crystal & space group & case & observed & theory & volume [Å³/atom] \\
\hline
NbWSiC3 & P3m1 & +0.8% biaxial strain in the (10-10) plane & - & DFT (LDA) & 12 \\
monoclinic thallium cerium scandium telluride (Tl$_2$CeScTe$_4$) & No. 10 & - & - & r²SCAN+rVV10 & 34 \\
NaBiTe2 & R-3m & - & - & GAM & 36 \\
trigonal CuSbF$_6$ & No. 156 & - & - & rev-vdW-DF2 & 17 \\
MgTe & F-43m & -1.2% uniaxial strain along [001] & unstrained MgTe (P63mc): volume 32.42 Å³/atom (diffraction) & DFT (r2SCAN) & 34 \\
trigonal strontium palladium bismuth antimonide (Sr$_3$Pd$_4$Bi$_2$Sb$_2$) & No. 164 & - & - & r²SCAN+rVV10 & 25 \\
monoclinic La$_4$AgPdSn$_8$ intermetallic & No. 8 & - & - & MACE-MPA-0 (machine-learned potential) & 28 \\
orthorhombic praseodymium nickel phosphide (Pr$_2$Ni$_7$P$_4$) & No. 31 & - & volume 13.99 Å³/atom (diffraction) & DFT (r2SCAN) & 14 \\